Computed values

Mo3WS3Se5 in P3m1, No. 156, -1.5% biaxial strain parallel to (0001); vdW-DF; calculated minimum direct band gap 1.445 eV
Sc3BiSeTe5 in Cm, No. 8, 2D sheet, 1L nanosheet; PBE+D3(BJ); calculated minimum direct band gap 0.651 eV
aluminum thiophosphate in I-4, No. 82; PBE0; calculated minimum direct band gap 4.438 eV
SnSiO4 in Cmmm, on the lattice of SnGeO4; PBE0@PBE; calculated minimum direct band gap 3.681 eV
vacancy-ordered double perovskite rubidium hexachlorostannate, at 0.5 gigapascals; LDA; calculated minimum direct band gap 2.235 eV; vs experiment: Rb2SnCl6 (Fm-3m) at ambient pressure: optical gap 4.42 eV (powder, diffuse reflectance)
tetragonal barium peroxide in I4/mmm, No. 139; TASK; calculated minimum direct band gap 3.857 eV
B1 strontium sulphide, at 8 gigapascals; PBEsol; calculated minimum direct band gap 2.455 eV; vs experiment: SrS (NaCl structure, Fm-3m) at ambient pressure: smallest direct gap 4.83 eV (2 K, at X)
ordered Ti0.75Hf0.25O2 in Pm, No. 6; HSE06; calculated minimum direct band gap 4.763 eV